DFT results

* orthorhombic Co2Si(101)/tetragonal CuBS2(110) stack: r2SCAN+rVV10 with HSE06 band edges (remark: this method failed a lab check: a barrier's change between two metals on one substrate) barrier height ΦBn 1.38 eV, barrier height ΦBp 1.35 eV
* BaLaCuS3 (space group Pnma, No. 62): r²SCAN E above hull 26 meV atom⁻¹, atomization energy per atom 5.09 eV/atom, ρ 4.91 g/cc
* CeRhIn5 (space group P4/mmm, No. 123): r²SCAN largest magnetic moment from the spin density integrated over an atomic sphere 0.96 μ_B; vs experiment: ordered moment 0.8 μB (for Ce, approximate value)
* InGaZnO4 (space group R3m): RS-DDH calculated lowest direct bandgap 3.434 eV; vs experiment: InGaZnO4 (R-3m): band gap 3.5 eV (single crystal)
* Ba2Nb2O7 (space group Cmc21, No. 36), point defect V(Ba), site 4a: 0 0.05 0: r2SCAN with HSE06 band edges E_ZPL (electron capture, initial charge +1) 3.18 eV, reorganisation energy λ for electron capture by a centre of charge +1 1.18 eV, average phonon energy ⟨ħω⟩ for electron trapping at a defect of charge +1 88 meV, S (Huang–Rhys, lower bound) for e⁻ capture at q = +1 13.4, classical barrier for electron capture by multiphonon emission at a center of charge +1 0.85 eV, peak emission energy Eem for electron capture at charge +1 (if radiative) 2.00 eV
* BaZn2AlSn(100) (space group I4mm, No. 107), t_film = 6.9 Å: HSE12+SOC electron work function 3.55 eV
* LiLa2TaS4O2 (space group P1): PBEsol (remark: without LO-TO splitting) maximum zone-center phonon frequency (no LO-TO splitting) 658 1/cm
* CoTiSe4 (space group P2/m, No. 10): r2SCAN+rVV10 magnitude of the Ti quadrupole coupling constant 19.5 MHz, highest nuclear quadrupole resonance frequency of titanium 4.18 MHz
* C10H8Cl2Cu2N2 (space group P21/c, No. 14): r2SCAN+rVV10 cell volume per atom 10.8 Å3/atom; vs experiment: volume 11.45 Å³/atom (293 K, diffraction)
* Cs2LiNbS4 (space group P-1): r2SCAN+rVV10 C45 -0.3 GPa, C46 0.6 GPa, C56 0.4 GPa
* film of BaSi on Si(111), with Ge segregated at the interface: r²SCAN areal energy density of the interface 0.38 J m-2
* Cu3MoS4 (space group P-43m, No. 215): r²SCAN wavelength at the reflectance minimum 610 nm, dip reflectivity R_dip 23 %
* TlTmTe2 (space group R-3m, No. 166): r2SCAN+rVV10 shifted to the HSE06 gap (remark: 4f levels left out) calculated absorption onset relative to the band gap 1.62 eV, absorption threshold for vertical transitions at α = 10 μm⁻¹ 3.08 eV, coefficient of direct absorption for 589 nm light 0.00 per μm, theoretical maximum power conversion efficiency of a 0.5 μm thick solar cell from direct absorption 3.3 %
* Ti2Nb2C3Cl2 (space group R3m): r2SCAN with the coupling to phonons Sommerfeld coefficient γ (r2SCAN, SOC-corrected where applicable) 10.03 mJ/(mol K²)
* Al5PSb4 (space group I-4, No. 82), (001) plane strained biaxially by -2.4%: DD-PBE0 calculated band gap 1.42 eV
* MnPd6Cu2 (space group C2/m, No. 12): r²SCAN ρλ along the worst axis 16.4 ×10⁻¹⁶ Ω m²
* BaLa3Al8 (space group P3m1, No. 156): r²SCAN cell volume per atom 23.2 Å3/atom
* B35 CoSn(10-10), Sn-terminated, with 2 Co beneath: r²SCAN electron work function 4.51 eV
* CsSrAsS4 (space group P21/m, No. 11): r2SCAN+rVV10 electron effective mass along b 0.51 m₀, out-of-plane (⊥ ab) electron effective mass m* 1.1 m₀, a-axis electron effective mass 1.5 m₀
* Cu2Nb8O21 (space group C2/m, No. 12): r²SCAN electron effective mass mn* (density of states) 3.9 m₀, effective density of states at the conduction band edge at 300 K 2e+20 per cm³, splitting between the lowest and second-lowest conduction bands 0.13 eV, hole mass 8.0 m₀, hole DOS effective mass 13 m₀, Nv at 300 K 1.2e+21 per cm³
* KTlO2 (space group R-3m, No. 166), point defect Sn(Tl), in the growth regime where the defect forms most readily: r2SCAN with HSE06 band edges (remark: further charges may be stable) energy of defect formation with the Fermi level at the gap centre -1.09 eV
* neptunium diboride (space group P6/mmm, No. 191): r²SCAN CIELAB lightness L* 80, CIELAB red-green coordinate a* 1, CIE 1976 b* coordinate 1, C* value in CIELAB color space 2
* amorphous Si73La27 oxide: HSE06 (remark: a learned potential made the glass) calculated band gap Eg including band-tail states 5.771 eV
* Co2AuCu2In (space group P3m1, No. 156): MACE-MPA-0 (machine-learned potential) cell volume per atom 14.2 Å3/atom
* BiInO4 (space group P2/c): r²SCAN bulk/shear modulus ratio 2.47, longitudinal sound velocity vL 5.24 km s⁻¹, speed of sound (transverse waves) 2.68 km s⁻¹, mean sound speed 3.01 km s⁻¹, θ_Debye 380 K, κph,min 1.1 W m-1 K-1
* SrPdPtBi2 (space group P21/m): r2SCAN+rVV10 density of states at the Fermi level 0.43 per eV per atom
* Cs2LiRhH6 (space group P-3m1, No. 164): r²SCAN effective mass of electrons in the (001) plane 0.82 m₀, effective electron mass in the c direction 0.83 m₀
* Sr2UAmO6 (space group P21/c, No. 14): r2SCAN+U effective mass of electrons 5.90 m₀
* Hf2WPd (space group Cmmm, No. 65): r²SCAN lattice parameter a 4.689 Å, b-axis lattice constant 4.693 Å, cell parameter along the c axis 6.599 Å, ρ 14.80 g/cc, avg. NN distance rNN 2.853 Å, mean separation ⟨d⟩ between tungsten and its 8 closest neighbors 2.840 Å
* SrPmAgTe3 (space group P21/m, No. 11): r2SCAN+rVV10 shifted to the HSE06 gap (remark: 4f levels left out) calculated absorption onset relative to the band gap 0.59 eV, absorption threshold for vertical transitions at α = 10 μm⁻¹ 2.70 eV, coefficient of direct absorption for 589 nm light 1.8 per μm, theoretical maximum power conversion efficiency of a 0.5 μm thick solar cell from direct absorption 17.1 %
* Ti3ZrC3 (space group Cmcm, No. 63), lattice fixed to that of Ti3VC3: LDA calculated band gap 0.00 eV
* Cu3AsO4 (space group P-43m, No. 215): r²SCAN volume-normalised absorption cross-section of a small spherical particle in water over 400–700 nm 14 μm²/μm³, volume-normalised absorption cross-section of a small spherical particle in water over 700–1350 nm 8.3 μm²/μm³